Simulation summary

With r²SCAN+rVV10, we obtain for AlBS3 in Cmc21 a single-crystal elastic constant C11 of 201 GPa, a single-crystal elastic constant C12 of 14.8 GPa, a single-crystal elastic constant C13 of 28.0 GPa, a single-crystal elastic constant C22 of 45.2 GPa, a single-crystal elastic constant C23 of 8.8 GPa and a single-crystal elastic constant C33 of 226 GPa.
Calculations on the (001) Ba4 O15 Sn5 Sr1 surface in P4/mmm (BaO termination above SnO2, BaO, SnO2 and SrO, from the bulk band edges) with HSE06 yield a surface ionization potential of 4.65 eV.
With HSE06, we obtain for the (11-20) Ag1 Cr1 Te2 surface in R-3m (slab thickness = 3.9 Å) a spin polarisation in the vicinity of the Fermi level of 100 % and a highest spin moment of any atom of 3.589 μB.
Calculations on ordered CdSe0.5S0.5 in P-4m2 with HSE06+SOC yield an intrinsic conductivity per unit relaxation time (σ/τ) at T = 900 K of 0.00015 ×10¹⁸ per Ω m s.
Calculations on Al1 Rb6 Sb3 in P2_1/m with r²SCAN+rVV10 yield a K/G of 1.88, a compressional wave velocity of 2.67 km s⁻¹, a shear sound velocity of 1.49 km s⁻¹, an average elastic wave velocity vm of 1.66 km s⁻¹, a characteristic Debye temperature Θ of 145 K and a κph,min of 0.27 W/m·K.
Calculations on barium zirconate in R-3 with HSE06 yield a calculated energy gap of 5.99 eV. As measured, BaZrO3 (Pm-3m) has a band gap of 5.02 eV (powder, diffuse reflectance).
With HSE06, we obtain for lead zirconate in Cm an electronic contribution to the dielectric constant of 5.17, an optical refractive index of 2.27, a birefringence δ of 0.053, a below-gap reflectance of 0.151 and a high-frequency polarizability α∞ of 10.1 Å³ per formula unit. When PbZrO3 (Pbam) is measured, the electronic permittivity is 4.8 and the refractive index is 2.16 (at 589 nm, least principal value).
Calculations on ordered In0.5Al1.5Te3 in P3_1 with r²SCAN yield a magnetic moment per atom of 0.00 μB per atom.